Computed values

| Formula | Space group | Case | Method | Remark | Result | measured |
|---|---|---|---|---|---|---|
| tetragonal Nd2BiO2 | I4/mmm | - | DFT-r2SCAN | - | EFG Vzz (Bi) -82.4 ×10²¹ V/m²; quadrupole asymmetry parameter for bismuth 0.00; Bi quadrupolar coupling constant CQ (absolute value) 840 MHz; highest pure quadrupole resonance frequency of bismuth 140 MHz; EFG Vzz (O) 0.87 ×10²¹ V/m²; quadrupole asymmetry parameter for oxygen 0.00 | - |
| tetragonal Pt3PdNi4 | P4mm | (110) slab, 3.8 Å thick layer | PBEsol+DMFT | - | largest paramagnetic-state d-shell local moment at long times 0.771 μ_B; largest unscreened (instantaneous) d-shell local moment 1.079 μ_B | - |
| orthorhombic Zr2ScRh3 | Immm | - | PET-OMat-S (machine-learned potential) | - | shear modulus (VRH average) 48.64 GPa; VRH-averaged elastic modulus E 131.8 GPa; Poisson's ratio (Voigt–Reuss–Hill average) 0.355; isotropic aggregate VP 5.101 km s⁻¹; transverse wave speed cT in a polycrystalline solid 2.421 km s⁻¹; θD from elastic constants 310.1 K | - |
| cubic K2B6H6 (potassium closo-hexaborate) | Fm-3m | - | DFT-r2SCAN | - | Fröhlich α (electrons) 4.05; Eb (electron polaron) 104 meV; electron polaron effective mass 2.8 m_e; effective LO phonon energy ħω_LO 24 meV | - |
| Ba2HCl3 | Ibam | - | r2SCAN+rVV10 | - | electron density-of-states effective mass 1.7 m_e; CB effective density of states at 300 K 5.8e+19 cm^-3; CB1–CB2 separation 0.24 eV; hole mass 5.2 m_e; hole DOS mass mdh 8.0 m_e; valence band effective density of states Nv at 300 K 5.7e+20 cm^-3 | - |
| tetragonal Nb4Rh | I4/m | - | HISS | - | cell volume per atom 17 Å^3/atom | - |
| triclinic Ba3ScInN4 | P-1 | - | DFT-r2SCAN | - | formation enthalpy -0.8 eV per atom | - |
| spinel cadmium selenochromite | - | - | DFT-PBEsol | - | polycrystalline shear modulus G 25.7 GPa; tensile modulus (isotropic) 69.2 GPa; Poisson's ratio of a randomly oriented polycrystal 0.348; second-order elastic constant C11 98.7 GPa; second-order elastic constant C12 64.2 GPa; second-order elastic constant C13 64.2 GPa | - |
| ZnMn2O4 | I41/amd | - | LAK | without LO-TO splitting | ω_max(Γ) 671 1/cm | highest zone-centre phonon 679 cm⁻¹ (tetragonal spinel, ceramic, 300 K, micro-Raman scattering) |
| tetragonal MgSc3S4 | I4/mmm | - | DFT-r2SCAN | - | incompressibility 99 GPa | - |
| monoclinic C8H5BrCl3N3 | P2_1/m | - | r2SCAN+rVV10 | - | E_above_hull 317 meV per atom; cohesive energy of the solid 4.65 eV per atom; density ρ 2.05 g/cc | - |
| monoclinic Cu4Ag2Au5 | C2/m | - | DFT-r2SCAN | - | Cu-3d N(EF) per eV per Cu atom 0.097; Ag-4d N(EF) per eV per Ag atom 0.047; Au-5d N(EF) per eV per Au atom 0.073 | - |
| monoclinic Rb3UNp2Se6 | C2/m | - | r2SCAN+rVV10 shifted to the HSE06 gap | - | principal refractive index at 589 nm (15° from a) 2.24; refractive index at 589 nm at 33° to the c axis 2.30; n (E ∥ b, λ = 589 nm) 2.53 | - |
| monoclinic Ca3Ga2Ge2 | C2/m | - | DFT-r2SCAN | - | ħω_p (intraband, unscreened) 3.12 eV; lowest unscreened intraband plasma energy over electric-field directions 2.10 eV; lowest plasmon energy ħω_pl 13.21 eV; αs (opaque sample) 54 %; VLT (10 nm film) 32 %; spectral width of the hyperbolic regime 0.30 eV | - |
| tetragonal MgRuSn | I4mm | - | DFT-r2SCAN | - | interband threshold energy Eib 0.45 eV; αs (opaque sample) 51 %; VLT (10 nm film) 14 %; spectral width of the hyperbolic regime 0.00 eV; mean imaginary part of the interband dielectric function from 800 to 2500 nm 9.0 | - |
| trigonal Nb3SeICl6 | P3m1 | - | r2SCAN+rVV10 | - | minimum Nb–Cl interatomic distance 2.41 Å; minimum Nb–Se interatomic distance 2.53 Å; minimum Nb–I interatomic distance 2.96 Å | - |
| HgGa4P4Te | R3m | -1.2% biaxial strain in the (0001) plane | BLYP | - | mean density of states in a window of roughly ±0.2 eV centred on EF 0.091 states/eV per atom | - |
| orthorhombic MgRuGa | Amm2 | 99Ru Mössbauer resonance | DFT-r2SCAN | - | average isomer shift relative to Ru metal -0.59 mm/s | - |
| orthorhombic K2CoSe2 | Ibam | - | r2SCAN+rVV10 | - | largest phonon frequency in the Brillouin zone 245 1/cm; highest zone-centre LO frequency 244 1/cm; average phonon frequency ⟨ω⟩ 127 1/cm; Debye temperature from the mean phonon frequency 244 K; width of the largest phonon bandgap 16 1/cm; zero-point energy 23.7 meV per atom | - |
| orthorhombic (H3O)NO3·2H2O | P2_12_12_1 | - | r2SCAN+rVV10 | - | average Bader charge of N 0.89 e; average Bader charge of H 0.65 e; average Bader charge of O -0.91 e | - |
| trigonal BaTiAs2O8 | P-3 | biaxial ε∥ = +1.5%, (0001) plane | DFT-PBEsol | - | ΔE vs. the undeformed cell 1.062 meV per atom; average in-plane stress (tensile positive) 0.903 GPa | - |
| R-3c CaCO3(10-14) on P-3m1 SnS2(0001) | - | - | r2SCAN+rVV10 with HSE06 band edges | - | valence band offset (CaCO3 relative to SnS2) 0.157 eV; conduction band offset (CaCO3 relative to SnS2) 5.01 eV | - |
| cubic Sr16Ge15MoO48 | Fm-3m | - | r2SCANh | the magnetic order is undecided | magnetic moment per atom 0.0 μB per atom | - |
| Pm3Zn2 | P4/mmm | - | DFT-r2SCAN | 4f moments left out; the magnetic order is undecided | largest atomic magnetic moment 0.08 μ_B; spontaneous magnetization 0.01 T; modulus of the electron spin polarization P(EF) 0.00 %; min(E_non-FM) − EFM 1 meV per magnetic atom | - |